First-principles data

r2SCAN+rVV10 predicts that orthorhombic Ca2ZnSb2 [Ibam] has an isochoric heat capacity (50 K) of 50.0 J/(mol K), an isochoric heat capacity (100 K) of 93.0 J/(mol K), an isochoric heat capacity (200 K) of 115.0 J/(mol K), an isochoric heat capacity (298 K) of 120.5 J/(mol K), an isochoric heat capacity (600 K) of 123.5 J/(mol K) and an isochoric heat capacity (1000 K) of 124.5 J/(mol K).
r2SCAN gives tetragonal Ba2CuO4 [I4/mmm] an isochoric heat capacity (50 K) of 30.8 J/(mol K), an isochoric heat capacity (100 K) of 77.7 J/(mol K), an isochoric heat capacity (200 K) of 131.6 J/(mol K), an isochoric heat capacity (298 K) of 152.6 J/(mol K), an isochoric heat capacity (600 K) of 168.7 J/(mol K) and an isochoric heat capacity (1000 K) of 172.2 J/(mol K).
r2SCAN+rVV10 gives tetragonal Ag2MgSiSe4 [I-42m] an isochoric heat capacity (50 K) of 76.8 J/(mol K), an isochoric heat capacity (100 K) of 128.8 J/(mol K), an isochoric heat capacity (200 K) of 172.0 J/(mol K), an isochoric heat capacity (298 K) of 185.6 J/(mol K), an isochoric heat capacity (600 K) of 196.0 J/(mol K) and an isochoric heat capacity (1000 K) of 198.4 J/(mol K).
r2SCAN gives cubic Y3Sc2Ga3O12 [Ia-3d] an isochoric heat capacity (50 K) of 42 J/(mol K), an isochoric heat capacity (100 K) of 144 J/(mol K), an isochoric heat capacity (200 K) of 300 J/(mol K), an isochoric heat capacity (298 K) of 380 J/(mol K), an isochoric heat capacity (600 K) of 462 J/(mol K) and an isochoric heat capacity (1000 K) of 486 J/(mol K). As measured, Y3Sc2Ga3O12 (garnet, Ia-3d) has a heat capacity of 404 J/(mol K) (single crystal, Nd,Cr-doped laser crystal).
r2SCAN+U gives perovskite RbMnF3 [Pm-3m] an isochoric heat capacity (50 K) of 33.5 J/(mol K), an isochoric heat capacity (100 K) of 71.5 J/(mol K), an isochoric heat capacity (200 K) of 103.5 J/(mol K), an isochoric heat capacity (298 K) of 114.0 J/(mol K), an isochoric heat capacity (600 K) of 122.0 J/(mol K) and an isochoric heat capacity (1000 K) of 123.5 J/(mol K).
r2SCAN predicts that orthorhombic Cu2HgSiSe4 [Pmn2_1] has an isochoric heat capacity (50 K) of 76.0 J/(mol K), an isochoric heat capacity (100 K) of 133.6 J/(mol K), an isochoric heat capacity (200 K) of 174.4 J/(mol K), an isochoric heat capacity (298 K) of 187.2 J/(mol K), an isochoric heat capacity (600 K) of 196.0 J/(mol K) and an isochoric heat capacity (1000 K) of 198.4 J/(mol K).
r2SCAN+U gives monoclinic FePO4 [P2_1/c] an isochoric heat capacity (50 K) of 15.0 J/(mol K), an isochoric heat capacity (100 K) of 40.2 J/(mol K), an isochoric heat capacity (200 K) of 76.2 J/(mol K), an isochoric heat capacity (298 K) of 97.8 J/(mol K), an isochoric heat capacity (600 K) of 129.0 J/(mol K) and an isochoric heat capacity (1000 K) of 141.0 J/(mol K).
r2SCAN predicts that triclinic Ba6Mg11F34 [P-1] has an isochoric heat capacity (50 K) of 194 J/(mol K), an isochoric heat capacity (100 K) of 505 J/(mol K), an isochoric heat capacity (200 K) of 903 J/(mol K), an isochoric heat capacity (298 K) of 1071 J/(mol K), an isochoric heat capacity (600 K) of 1214 J/(mol K) and an isochoric heat capacity (1000 K) of 1250 J/(mol K).
r2SCAN predicts that monoclinic Ba3ZnIrO6 [C2/c] has an isochoric heat capacity (50 K) of 63 J/(mol K), an isochoric heat capacity (100 K) of 129 J/(mol K), an isochoric heat capacity (200 K) of 202 J/(mol K), an isochoric heat capacity (298 K) of 234 J/(mol K), an isochoric heat capacity (600 K) of 263 J/(mol K) and an isochoric heat capacity (1000 K) of 271 J/(mol K).
r2SCAN+rVV10 gives tetragonal Al2GeTe [I-42d] an isochoric heat capacity (50 K) of 28.0 J/(mol K), an isochoric heat capacity (100 K) of 54.4 J/(mol K), an isochoric heat capacity (200 K) of 81.2 J/(mol K), an isochoric heat capacity (298 K) of 90.4 J/(mol K), an isochoric heat capacity (600 K) of 97.2 J/(mol K) and an isochoric heat capacity (1000 K) of 98.8 J/(mol K).
r2SCAN gives orthorhombic Cu2MnGeS4 an isochoric heat capacity (50 K) of 51.2 J/(mol K), an isochoric heat capacity (100 K) of 105.6 J/(mol K), an isochoric heat capacity (200 K) of 161.6 J/(mol K), an isochoric heat capacity (298 K) of 180.0 J/(mol K), an isochoric heat capacity (600 K) of 194.4 J/(mol K) and an isochoric heat capacity (1000 K) of 197.6 J/(mol K).
r2SCAN predicts that Gd2HfO5 [Pnma] has an isochoric heat capacity (50 K) of 31.2 J/(mol K), an isochoric heat capacity (100 K) of 76.0 J/(mol K), an isochoric heat capacity (200 K) of 132.8 J/(mol K), an isochoric heat capacity (298 K) of 160.0 J/(mol K), an isochoric heat capacity (600 K) of 187.2 J/(mol K) and an isochoric heat capacity (1000 K) of 195.2 J/(mol K).
r2SCAN+rVV10 predicts that orthorhombic Cu2SO4 [Fddd] has an isochoric heat capacity (50 K) of 37.8 J/(mol K), an isochoric heat capacity (100 K) of 67.9 J/(mol K), an isochoric heat capacity (200 K) of 100.8 J/(mol K), an isochoric heat capacity (298 K) of 121.8 J/(mol K), an isochoric heat capacity (600 K) of 153.3 J/(mol K) and an isochoric heat capacity (1000 K) of 165.9 J/(mol K).
r2SCAN gives monoclinic Li2ZnGeO4 [Pc] an isochoric heat capacity (50 K) of 16.8 J/(mol K), an isochoric heat capacity (100 K) of 49.6 J/(mol K), an isochoric heat capacity (200 K) of 108.8 J/(mol K), an isochoric heat capacity (298 K) of 144.8 J/(mol K), an isochoric heat capacity (600 K) of 182.4 J/(mol K) and an isochoric heat capacity (1000 K) of 192.8 J/(mol K).
r2SCAN predicts that hexagonal Zr5CSb3 [P6_3/mcm] has an isochoric heat capacity (50 K) of 61.2 J/(mol K), an isochoric heat capacity (100 K) of 136.8 J/(mol K), an isochoric heat capacity (200 K) of 189.9 J/(mol K), an isochoric heat capacity (298 K) of 207.0 J/(mol K), an isochoric heat capacity (600 K) of 219.6 J/(mol K) and an isochoric heat capacity (1000 K) of 222.3 J/(mol K).
r2SCAN+rVV10 predicts that orthorhombic Rb2WS4 [Pnma] has an isochoric heat capacity (50 K) of 78.4 J/(mol K), an isochoric heat capacity (100 K) of 116.9 J/(mol K), an isochoric heat capacity (200 K) of 147.0 J/(mol K), an isochoric heat capacity (298 K) of 159.6 J/(mol K), an isochoric heat capacity (600 K) of 170.1 J/(mol K) and an isochoric heat capacity (1000 K) of 172.9 J/(mol K).
r2SCAN+rVV10 gives monoclinic Cs3Sr2USe6 [C2/m] an isochoric heat capacity (50 K) of 157 J/(mol K), an isochoric heat capacity (100 K) of 245 J/(mol K), an isochoric heat capacity (200 K) of 283 J/(mol K), an isochoric heat capacity (298 K) of 292 J/(mol K), an isochoric heat capacity (600 K) of 298 J/(mol K) and an isochoric heat capacity (1000 K) of 299 J/(mol K).
r2SCAN+rVV10 gives cubic In3AlSb4 [P-43m] an isochoric heat capacity (50 K) of 84.0 J/(mol K), an isochoric heat capacity (100 K) of 142.4 J/(mol K), an isochoric heat capacity (200 K) of 180.8 J/(mol K), an isochoric heat capacity (298 K) of 190.4 J/(mol K), an isochoric heat capacity (600 K) of 196.8 J/(mol K) and an isochoric heat capacity (1000 K) of 198.4 J/(mol K).
r2SCAN gives gamma-Ca2SiO4 an isochoric heat capacity (50 K) of 13.3 J/(mol K), an isochoric heat capacity (100 K) of 47.6 J/(mol K), an isochoric heat capacity (200 K) of 97.3 J/(mol K), an isochoric heat capacity (298 K) of 125.3 J/(mol K), an isochoric heat capacity (600 K) of 157.5 J/(mol K) and an isochoric heat capacity (1000 K) of 168.0 J/(mol K). In experiments on it, the heat capacity is 126.9 J/(mol K) (298.15 K, evaluated compilation).
r2SCAN+rVV10 gives monoclinic Rb2Hg2PdBr8 [C2/m] an isochoric heat capacity (50 K) of 198 J/(mol K), an isochoric heat capacity (100 K) of 269 J/(mol K), an isochoric heat capacity (200 K) of 307 J/(mol K), an isochoric heat capacity (298 K) of 316 J/(mol K), an isochoric heat capacity (600 K) of 322 J/(mol K) and an isochoric heat capacity (1000 K) of 324 J/(mol K).
r2SCAN gives tetragonal MgZrPt2Sb2 [I-42d] an isochoric heat capacity (50 K) of 47.4 J/(mol K), an isochoric heat capacity (100 K) of 100.8 J/(mol K), an isochoric heat capacity (200 K) of 133.8 J/(mol K), an isochoric heat capacity (298 K) of 142.2 J/(mol K), an isochoric heat capacity (600 K) of 147.6 J/(mol K) and an isochoric heat capacity (1000 K) of 148.8 J/(mol K).
r2SCAN gives tetragonal Mg15ZnO16 [P4/mmm] an isochoric heat capacity (50 K) of 19 J/(mol K), an isochoric heat capacity (100 K) of 138 J/(mol K), an isochoric heat capacity (200 K) of 432 J/(mol K), an isochoric heat capacity (298 K) of 592 J/(mol K), an isochoric heat capacity (600 K) of 736 J/(mol K) and an isochoric heat capacity (1000 K) of 774 J/(mol K).
r2SCAN predicts that ZrV2Se4 [Cm] has an isochoric heat capacity (50 K) of 45.5 J/(mol K), an isochoric heat capacity (100 K) of 109.9 J/(mol K), an isochoric heat capacity (200 K) of 153.3 J/(mol K), an isochoric heat capacity (298 K) of 164.5 J/(mol K), an isochoric heat capacity (600 K) of 172.2 J/(mol K) and an isochoric heat capacity (1000 K) of 173.6 J/(mol K).
r2SCAN+U gives rhombohedral ZnMn2GeO6 [R3] an isochoric heat capacity (50 K) of 21 J/(mol K), an isochoric heat capacity (100 K) of 66 J/(mol K), an isochoric heat capacity (200 K) of 143 J/(mol K), an isochoric heat capacity (298 K) of 187 J/(mol K), an isochoric heat capacity (600 K) of 230 J/(mol K) and an isochoric heat capacity (1000 K) of 242 J/(mol K).